Simulation summary

monoclinic Ba₂SnIr₃O₁₂ (C2) / DFT (r2SCAN) / E_hull: 86 meV/atom / cohesive energy per atom: 4.98 eV atom⁻¹ / crystallographic density D_x: 7.44 g/cm³ / formation energy per atom including spin-orbit coupling: -1.512 eV atom⁻¹
tetragonal Na₂MnGeS₄ (I4̄) / DFT (r2SCAN) / basal-plane hole effective mass: 5.8 m₀ / hole mass parallel to the c-axis: 13 m₀
trigonal Cs₃F₂Br (P3̄m1) / rSCAN / calculated direct band gap: 4.742 eV
monoclinic Mg₈Rh₂Zn (C2/m) / DFT (r2SCAN) / electric field gradient V_zz at Rh: 1.25 ×10²¹ V/m² / η of the EFG at Rh: 0.98 / electric field gradient V_zz at Zn: 3.81 ×10²¹ V/m² / η of the EFG at Zn: 0.95 / abs(C_Q) for Zn: 11.2 MHz / frequency of the uppermost Zn NQR line: 3.00 MHz
GaSe on HfNBr / r2SCAN+rVV10 with HSE06 band edges / conduction-band edge of GaSe above that of HfNBr: 0.671 eV
hexagonal Xe (P6₃/mmc), pressurized to 3 GPa / HSE06+D3 / lowest optical phonon frequency at Γ (imaginary shown as negative): 34.41 1/cm
orthorhombic NiGaMoO₄ (Imma) / r2SCAN+U / K_0: 199 GPa
tetragonal Ag₂TlFeS₄ (I4̄) / DFT (r2SCAN) / crystallographic density D_x: 5.388 g/cm³ / average nearest-neighbour interatomic distance: 2.377 Å / lattice parameter along the a axis: 5.800 Å / unit-cell parameter c: 11.07 Å / mean distance between the iron site and the 4 closest atoms: 2.274 Å
Ge₁₋ₓSnₓ (x = 0.125)–Ge heterointerface, strained to Ge (001) / HSE06 with spin–orbit coupling / calculated band gap of Ge: 0.716 eV
tetragonal Rb₂SrCdAs₂ (P4̄m2), Ga replacing Cd (Ga_Cd), 1 of 4 replaced / hybrid DFT (HSE06) / calculated maximum bandgap in the neighbourhood of the Fermi energy: 0.737 eV / calculated occupied-unoccupied gap: 0.000 eV
tetragonal Ta₆ReTc (I4/mmm) / DFT (r2SCAN) / Bader partial charge averaged over Ta sites: 0.39 e / Bader partial charge averaged over Re sites: -1.40 e / Bader partial charge averaged over Tc sites: -0.91 e
orthorhombic LiNdTi₂O₆ (Pmc2₁) / DFT (r2SCAN) / Li phonon band center: 314 1/cm / Nd phonon band center: 148 1/cm / Ti phonon band center: 323 1/cm / O phonon band center: 423 1/cm
MgNb2O6 (Pbcn), holes / r2SCAN with spin–orbit coupling / Seebeck coefficient S at T = 900 K and doping concentration 1e+18 cm⁻³: 854 uV/K / Seebeck coefficient S at T = 900 K and doping concentration 1e+19 cm⁻³: 656 uV/K / Seebeck coefficient S at T = 900 K and doping concentration 1e+20 cm⁻³: 458 uV/K / Seebeck coefficient S at T = 900 K and doping concentration 1e+21 cm⁻³: 260 uV/K
hexagonal Mg₅Pd (P6̄2m) / DFT (r2SCAN) / formation enthalpy: -0.23 eV atom⁻¹
tetragonal CuGaS₂(110)/cubic BaS(100) / r2SCAN+rVV10 with HSE06 band edges / valence-band edge of CuGaS₂ above that of BaS: 0.91 eV / conduction-band edge of CuGaS₂ above that of BaS: 0.03 eV
orthorhombic Mg₂CdTe₃ (Imm2) / hybrid DFT (HSE06) / calculated bandgap: 2.69 eV
orthorhombic Si₂(CN₂)N₂ (Aea2), XPS N 1s signal / hybrid DFT (HSE06) / binding energy with respect to the top of the valence band: 395.43 eV
β-VO(SO4) (Pnma) / r2SCAN+U / phonon free energy at 50 K: 95 meV/atom / phonon free energy at 100 K: 94 meV/atom / phonon free energy at 200 K: 87 meV/atom / phonon free energy at 298 K: 74 meV/atom / phonon free energy at 600 K: 3 meV/atom / phonon free energy at 1000 K: -142 meV/atom
hexagonal Hf₃Ta₂Ga₃ (P6₃/mcm) / DFT (r2SCAN) / formation enthalpy: -0.51 eV atom⁻¹
orthorhombic K₂PbGeO₄ (Pmn2₁) / DFT (r2SCAN) / shortest Ge–O bond length: 1.75 Å / shortest Pb–O bond length: 2.15 Å / shortest K–O bond length: 2.62 Å
Pb3AsClBr2 (P4/mmm) / PET-OMat-S (machine-learned potential) / formation enthalpy: -0.69 eV atom⁻¹
orthorhombic Cs₂CdSn₃Se₈ (P2₁2₁2₁) / r2SCAN+D3 / average volume per atom: 33.8 Å³ per atom; vs experimental value: volume 33.44 Å³/atom (293 K, diffraction)
Fe2CoPd3 (P2/m) / DFT (r2SCAN) / crystallographic density D_x: 9.983 g/cm³ / average nearest-neighbour interatomic distance: 2.656 Å / lattice parameter along the a axis: 4.592 Å / b: 2.704 Å / unit-cell parameter c: 6.567 Å / angle β between the conventional lattice vectors a and c: 92.01 °
orthorhombic Mn₆SiB₂ (Immm) / DFT (r2SCAN) / g(E_F): 0.44 per eV per atom
monoclinic BaP₃ (C2/m), p-type transport / HSE06 with spin–orbit coupling / maximum S²σ/τ at 300 K for abs(S) ≥ 100 μV/K: 17 ×10¹⁰ W/(m K² s)
HfFe4Au (F-43m) / DFT (r2SCAN) / distance between nearest iron atoms: 2.44 Å / shortest Fe–Au bond length: 2.88 Å / shortest Hf–Fe bond length: 2.88 Å
Ca2Ag3Au4 (Fmmm) / DFT (r2SCAN) / intensity reflection coefficient at 450 nm: 52 % / intensity reflection coefficient at 550 nm: 68 % / intensity reflection coefficient at 633 nm: 71 % / intensity reflection coefficient at 650 nm: 72 %
MgMo3S4 (P-1) / DFT (r2SCAN) / static relative permittivity: 19.2
tetragonal CoGa₃ (P4₂/mnm), Cu at infinite dilution / DFT (r2SCAN) (remark: it replaces Ga) / solution energy referenced to the solute chemical potential at saturation: 0.21 eV / solute relaxation volume: -2.2 Å³ per solute atom
triclinic C₁₈H₁₄N₂O₂ (P1̄) / r2SCAN+rVV10 / conduction-band effective mass: 7.80 m₀
KAcPdO3 (C2/m) / DFT (r2SCAN) / conduction-band effective mass: 0.48 m₀
monoclinic KSnFI₂ (P2₁/m), 2D sheet, 2L / HSE06+D3 / surface ionisation energy: 6.03 eV